First-principles data

Compound & Space group & experiment & Theory & Remark & Result \\
\hline
trigonal Pb₇Ge₉ & P3m1, no. 156 & - & PET-OMAD-S (machine-learned potential) & without LO-TO splitting & top zone-centre optical mode 226 cm^-1 \\
portlandite calcium hydroxide & - & longitudinal speed of sound = 5.2 km/s (single crystal, Brillouin scattering), transverse speed of sound = 3.08 km/s (single crystal, Brillouin scattering) & r2SCAN+rVV10 & - & B/G 1.72; speed of sound (longitudinal) 5.73 km s⁻¹; transverse sound velocity 3.28 km s⁻¹; average speed of sound 3.64 km s⁻¹; θ_Debye 495 K; minimal lattice thermal conductivity (k_min) 1.4 W/(m K) \\
BaV2TeO8 & C2/m & - & r2SCAN meta-GGA & - & electron mass parallel to the b-axis 0.67 mₑ; electron effective mass along a direction 4° from [100] 1.1 mₑ; electron effective mass along a direction 4° from the reciprocal axis c* 5.5 mₑ \\
rhombohedral Ac₆OsO₁₂ & R3̄, no. 148 & - & r2SCAN meta-GGA & - & vibrational free energy F_vib at T = 50 K 49 meV atom⁻¹; vibrational free energy F_vib at T = 100 K 46 meV atom⁻¹; vibrational free energy F_vib at T = 200 K 32 meV atom⁻¹; vibrational free energy F_vib at T = 298 K 9 meV atom⁻¹; vibrational free energy F_vib at T = 600 K -101 meV atom⁻¹; vibrational free energy F_vib at T = 1000 K -304 meV atom⁻¹ \\